Simulation summary

Calculations on V5Mo2 (space group I4/mmm) (at 2.5 GPa) with r²SCAN yield a N(E) within ~0.2 eV of EF of 1.174 states/eV per atom.
With r²SCAN, we obtain for Sr2CoN2 (space group I4/mmm) an energy above hull (E_hull) of 0.0 meV atom⁻¹, an E_coh per atom of 4.26 eV per atom and a density ρ of 4.70 g/cm^3.
With r2SCAN+rVV10, we obtain for Rb2ZrAs2S6 (space group P-3, trigonal) a calculated smallest direct band-gap energy Eg,dir of 1.96 eV.
Calculations on 6H-perovskite Ba3ZrIr2O9 with r²SCAN yield an rms displacement of Ba along c at 298 K of 0.085 Å, a square root of the mean-square displacement (MSD) of Ba along an axis normal to c at 298 K of 0.079 Å, an rms displacement of Zr along c at 298 K of 0.054 Å, a square root of the mean-square displacement (MSD) of Zr along an axis normal to c at 298 K of 0.056 Å, an rms displacement of Ir along c at 298 K of 0.048 Å and a square root of the mean-square displacement (MSD) of Ir along an axis normal to c at 298 K of 0.052 Å.
With r²SCAN, we obtain for KCrO3Cl (space group P21/c) a vibrational free energy at 50 K of 59 meV atom⁻¹, a vibrational free energy at 100 K of 55 meV atom⁻¹, a vibrational free energy at 200 K of 36 meV atom⁻¹, a vibrational free energy at 298 K of 9 meV atom⁻¹, a vibrational free energy at 600 K of -110 meV atom⁻¹ and a vibrational free energy at 1000 K of -324 meV atom⁻¹.
With r2SCAN+rVV10 shifted to the HSE06 gap, we obtain for Cs2TlAg3Cl6 (space group P4/mmm, tetragonal) a calculated E_onset − Eg of 1.83 eV, a direct optical absorption onset E_onset at 10 μm⁻¹ of 4.30 eV, an absorption coefficient at 589 nm from direct transitions of 0.00 per μm and a theoretical maximum power conversion efficiency of a 0.5 μm thick solar cell from direct absorption of 0.5 %.
Calculations on ZnCoSnO4 (space group Imma, orthorhombic) with HSE06 yield a calculated bandgap energy of 2.31 eV.
With r2SCAN+rVV10, we obtain for CsH2Br3 (space group C2/c) an average Bader charge of Cs of 0.86 e, an average Bader charge of H of 0.26 e and an average Bader charge of Br of -0.46 e.
Calculations on NiAlS2 (space group I212121, orthorhombic) with r²SCAN yield a ⟨ωph⟩ of 259 cm^-1, a ΘD from the first moment of the phonon DOS of 497 K, a largest phonon band gap of 52 cm^-1, a ZPE of 48.2 meV atom⁻¹ and a specific isochoric heat capacity cv at T = 298 K of 0.572 J/(g K).
With r²SCAN, we obtain for Zr5Zn2Bi (space group I4/mcm, tetragonal) a calculated bandgap energy of 0.00 eV.
With r²SCAN, we obtain for Sc5Si2Bi2 (space group Cmce, orthorhombic) a Re εr at 633 nm wavelength of 4.2 and an ε2 at 633 nm of 16.
Calculations on PaHCl2 (space group R3m) with r2SCAN+rVV10 yield a magnetic moment of 0.50 μ_B/atom.
Calculations on Sn3As4 (space group P-43m, cubic) (at 3 GPa) with B3PW91 yield a calculated bandgap energy of 1.51 eV.
Calculations on CmTiO4 (space group P2/c, monoclinic) with r²SCAN yield a titanium electric field gradient (Vzz) of -3.46 ×10²¹ V/m², a ηQ(Ti) of 0.40, an absolute value of eQV_zz/h at the titanium nucleus of 20.7 MHz and a highest zero-field quadrupole resonance frequency of the Ti nuclei of 4.36 MHz.
Calculations on alpha-PbO (space group P4/nmm, tetragonal) ([100] axis strained uniaxially by -0.8%) with LDA yield a mean atomic volume of 19.0 Å^3/atom. In the lab, unstrained PbO (P4/nmm) shows a volume of 19.64 Å³/atom (diffraction).
With r²SCAN, we obtain for MnPt9Zn2 (space group P4/mmm) a magnetic moment of 0.34 μ_B/atom.
With r²SCAN, we obtain for RaGa2 (space group P6/mmm) a CIELAB lightness L* of 69, a colour parameter a* of -1, a CIE 1976 b* coordinate of -9 and a chroma in the CIE L*a*b* colour space of 10.
Calculations on Cu3ZnCr8Se16 (space group R3m) (at 300 K) with r²SCAN (remark: metallic, and in good metals electrons carry most of the heat; the lattice part leaves out scattering by electrons, so may be too high) yield a κL of 10 W/m-K, a lattice thermal conductivity κ_pure of isotopically pure material of 10 W/m-K, a lattice thermal conductivity of a polycrystal with 100 nm grains of 5.1 W/m-K, a phonon thermal diffusivity of 5.3 mm²/s, a CV of 1.93 MJ/(m³ K) and an anharmonic phonon linewidth as a percentage of phonon frequency (weighted by heat capacity) of 0.67.
With r2SCAN+rVV10, we obtain for defect chalcopyrite MgGa2Se4 (for T = 600 K) a κL of 3.1 W/m-K, a lattice thermal conductivity κ_pure of isotopically pure material of 3.2 W/m-K, a lattice thermal conductivity of a polycrystal with 100 nm grains of 2.1 W/m-K, a phonon thermal diffusivity of 1.9 mm²/s, a CV of 1.62 MJ/(m³ K) and an anharmonic phonon linewidth as a percentage of phonon frequency (weighted by heat capacity) of 1.9.
Calculations on Al5C3N (space group P63mc, hexagonal) (uniaxial strain ∥ [11-20]: +1%, transverse dimensions constant) with r2SCAN+D3(BJ)-ATM yield an ε∞ (isotropic average) of 6.511 and a long-wavelength index of refraction (isotropic average) of 2.552.
With HISS, we obtain for cinnabar-phase CdTe a mean atomic volume of 31.0 Å^3/atom. As measured, CdTe (F-43m) has a volume of 34.01 Å³/atom (diffraction).
With r2SCAN+SOC, we obtain for conduction electrons in Sr2CuZn2P3 (space group P63/mmc, hexagonal) (remark: The undoped crystal's own electrons and holes change the coefficient by 10 μV/K or more up to 10¹⁹ per cm³ at 600 K and up to 10²⁰ at 900 K, and the second set's often at heavier doping and lower temperature too. Those values, of which some even have their sign reversed, hang on the gap, and on giving electrons and holes the same relaxation time. r2SCAN usually makes a gap too narrow. HSE06 gives these bands a gap of 0.81 eV) a thermoelectric power at 900 K and a carrier density of 1e+19 cm⁻³ of -88 uV/K, a thermoelectric power at 900 K and a carrier density of 1e+20 cm⁻³ of -295 uV/K and a thermoelectric power at 900 K and a carrier density of 1e+21 cm⁻³ of -150 uV/K.
Calculations on CdIn2SiAs4 (space group I-42m, tetragonal) with PBEsol yield a VRH shear modulus G of 29.00 GPa, a Young's modulus (Voigt–Reuss–Hill average) of 75.09 GPa, an elastic stiffness constant C11 of 88.96 GPa, an elastic stiffness constant C12 of 46.82 GPa, an elastic stiffness constant C13 of 49.03 GPa and an elastic stiffness constant C33 of 81.50 GPa.
With r²SCAN, we obtain for Ta2NbMn3 (space group P4/mmm) a ρλ along the worst axis of 16.9 ×10⁻¹⁶ Ω m².
Calculations on Cr4RuIr3 (space group I4/mmm, tetragonal) with r²SCAN yield an enthalpy of formation of -0.14 eV per atom.
Calculations on Ag2CuAsS4(101) surface (space group I-4, tetragonal) (outermost layer half a plane of Ag, subsurface S, from the bulk band edges) with r²SCAN yield a surface ionization potential (IP) of 5.27 eV.
With PBEsol, we obtain for CaNi2In2 (space group C2/m, monoclinic) (remark: without LO-TO splitting) an ω_max(Γ) of 248 cm^-1.
Calculations on Ti2RuZn (space group P4/mmm, tetragonal) with r²SCAN yield an enthalpy of formation of -0.52 eV per atom.
Calculations on CaZrGeO5 (space group P-1, triclinic) with r²SCAN yield an enthalpy of formation of -2.98 eV per atom.
Calculations on BiMg2SbO6 (space group R3, rhombohedral) with r²SCAN (remark: signs depend on the cell's orientation) yield an electronic contribution to the Pockels coefficient r33 of -0.80 pm/V, an electronic contribution to the Pockels coefficient r51 of 0.18 pm/V, an electronic contribution to the Pockels coefficient r11 of -0.08 pm/V, an electronic contribution to the Pockels coefficient r41 of 0.00 pm/V, an electronic contribution to the Pockels coefficient r13 of 0.18 pm/V and an electronic contribution to the Pockels coefficient r22 of 0.48 pm/V.
With HSE06, we obtain for SrGa2Se4(011) surface (space group Cccm, orthorhombic) (outermost layer 2 Se, subsurface Ga, from the bulk band edges) a surface ionization potential (IP) of 6.54 eV.
With HISS, we obtain for Mn3Cu (space group Pm-3m) (on the lattice of Mn3Pt) a N(E) within ~0.2 eV of EF of 0.187 states/eV per atom, a spin polarization near EF of 12.87 % and a largest local magnetic moment (spin contribution) of 4.005 Bohr magnetons.